Calculated properties

| Compound | Space group | System | Method | Remark | Result | experiment |
|---|---|---|---|---|---|---|
| Ir2TiGa | I4/mmm | - | r²SCAN | - | mass per unit volume 14.46 g cm⁻³; cohesive energy 6.22 eV per atom; density of states at the Fermi level 0.48 per eV per atom | - |
| Na₃Nb₂O₁₄P₃ | Cc | - | r²SCAN | - | mass per unit volume 3.35 g cm⁻³; cohesive energy 5.58 eV per atom | - |
| WMo2S6 | - | sheet | GGA-PBEsol | - | calculated largest gap near EF 1.740 eV; calculated gap between the highest occupied and lowest unoccupied levels 1.740 eV | - |
| KNa(IO3)2 | P21 | - | r²SCAN | - | optical permittivity ε_opt 3.09; frequency of the softest optical mode at the Brillouin-zone center 50 cm-1; ω_max(Γ) with LO–TO splitting 826 cm-1; mean polar phonon frequency 82 cm-1 | - |
| ReO3-type scandium trifluoride | - | - | GGA-PBE | - | volume per atom 17 Å3/atom | volume = 16.15 Å³/atom (300 K, diffraction) |
| AlZr₅Sb₃ | P6₃/mcm | - | r²SCAN | - | mass per unit volume 7.37 g cm⁻³; energy relative to competing phases -17 meV per atom; cohesive energy 5.21 eV per atom; density of states at the Fermi level 0.46 per eV per atom | - |
| InOF | F-43m | - | r²SCAN | - | net magnetization 0.0 μ_B/atom | - |
| LiGaO2 | Pna21 | - | HSE | - | calculated min. direct gap 5.09 eV | band gap = 5.6 eV (powder, optical band gap) |
| gamma-ammonium bromide | - | - | r2SCAN+D4 | - | net magnetization 0.0 μ_B/atom | - |
| cesium vanadium trichloride | P6₃/mmc | element: V | PBEsol+U+V (U and V by linear response) | - | largest magnetic moment on any atom calculated with PBEsol+U+V 2.47 Bohr magnetons | - |
| rock-salt scandium mononitride | - | +0.75% biaxial strain in the (001) plane | WC | - | lowest q = 0 optical phonon frequency ν_opt (minus sign if imaginary) 295.9 cm-1 | - |
| ordered Sn₀.₅Ge₀.₅Se | Pmn2₁ | - | rVV10 | - | bulk modulus K 28 GPa | - |
| ordered AlSe₀.₆₂₅S₀.₃₇₅ | Cm | - | DFT-LDA | - | hole conductivity effective mass (directional harmonic mean) 0.532 m_0 | - |
| InCuAu₂ | P3m1 | on the lattice of Au2AgIn | DFT-LDA | - | calculated energy band gap 0.0 eV | - |
| Be₂FeH₆ | Fm3̄m | - | GGA-PBE | - | G 23 GPa; modulus of elasticity in tension 65 GPa | - |
| Y2ScGaN4 | R-3m | - | GGA-PBEsol | - | calculated minimum direct band gap 1.339 eV | - |
| SnPdAuIn | P3m1 | - | GGA-PBEsol | - | electronic DOS in a window of about ±0.2 eV centered on the Fermi energy 0.482 states/eV per atom; average Fermi velocity 8.307 10⁵ m/s; VRH shear modulus G 23.05 GPa; Hill-averaged Young's modulus 64.47 GPa; C11 118.0 GPa; C12 100.3 GPa | - |
| ilmenite-type lithium tantalate | - | gap: G0W0 | the Bethe-Salpeter equation (on r2SCAN's bands) | - | lowest singlet exciton binding energy from the Bethe–Salpeter equation 1.167 eV; E(first bright exciton) − E(S1) 19 meV; offset above S1 of the lowest singlet exciton that is not optically dark 19 meV; first bright exciton's total oscillator strength 0.27 per nm³; oscillator strength of the first bright exciton along its strongest polarization direction 0.8 per nm³; exciton singlet–triplet splitting 301.0 meV | - |
| Bi₂GeSe₄ | R3̄m | - | r2SCAN+rVV10 | - | ΔEf -0.4 eV per atom | - |
| fcc aluminum | - | - | r²SCAN | - | bulk modulus K 95 GPa | bulk modulus = 70 GPa (approximate) |
| zinc-blende CdSe | F-43m | -1.6% uniaxial strain along [001] | GGA-PBEsol | - | mass per unit volume 5.645 g cm⁻³; ⟨dNN⟩ 2.635 angstrom; minimum first-shell distance around Se 2.635 angstrom; longest Se–X distance (X = first-shell neighbor) 2.635 angstrom; strain averaged over the two transverse directions 0.663 % | unstrained CdSe (zincblende, F-43m): density = 5.655 g/cm³ (300 K) |
| Ga₂Ge₄O₁₁ | P1̄ | - | r2SCAN+D3(BJ) | - | mass per unit volume 4.180 g cm⁻³; ⟨dNN⟩ 1.749 angstrom; lattice parameter a 5.408 angstrom; b-axis length 5.436 angstrom; lattice parameter c 9.453 angstrom; average of the 5 shortest interatomic distances from the Ga site 1.912 angstrom | - |
| TaW3 | Pm-3m | - | EAM (force field) | - | volume per atom 18 Å3/atom | - |
| β-beryllia | - | - | PET-OMAD-S (machine-learned potential) | - | VRH shear modulus G 115.5 GPa; Hill-averaged Young's modulus 290.1 GPa; energy difference ΔE with respect to the wurtzite phase 17.27 meV per atom; isotropic Poisson ratio (VRH) 0.257; longitudinal sound velocity vl (polycrystalline) 11.02 km/s; vt (polycrystal) 6.304 km/s | BeO (P63mc): Young's modulus = 400 GPa (fiber), longitudinal speed of sound = 12.15 km/s (298 K), transverse speed of sound = 7.11 km/s (isotropic average); BeO (bromellite, P63mc): shear modulus = 162 GPa (isotropic average); BeO (hexagonal, P63mc): Poisson's ratio = 0.26 (ceramic, 99.5% pure) |
| marcasite-type FeSe2 | Pnnm | +1% uniaxial strain along [001] | GW (G₀W₀@PBE) | - | calculated energy band gap 0.7 eV | unstrained FeSe2 (orthorhombic, Pnnm): band gap = 1.0 eV |
| Sr₂H₃I | P3̄m1 | -1% uniaxial strain along [1-100] | GGA-PBE | - | lowest q = 0 optical phonon frequency ν_opt (minus sign if imaginary) 66.53 cm-1; mean electronic dielectric constant ε∞ 4.552; long-wavelength refractive index n∞ averaged over polarisation directions 2.134 | - |
| K₄H₃Br | Pm3̄m | - | GGA-PBE | - | bulk modulus K 14 GPa | - |
| Na2MoO3S | P21/m | - | r2SCAN+rVV10 | without LO-TO splitting | highest optical phonon frequency at Γ 913 cm-1 | - |
| Li3PdH3 | P63/m | - | r²SCAN | - | ΔEf -0.4 eV per atom | - |
| Al₃NiRhRu | P4mm | - | PET-OMAD-S (machine-learned potential) | - | volume per atom 13 Å3/atom | - |
| ytterbium(III) bromide | R3̄ | - | r2SCAN+rVV10 | - | ΔEf -1.9 eV per atom | formation enthalpy = -775 kJ/mol (298 K) |
| V₄Mg₂H₁₃ | P2/m | - | GGA-PBE | - | volume per atom 6 Å3/atom | - |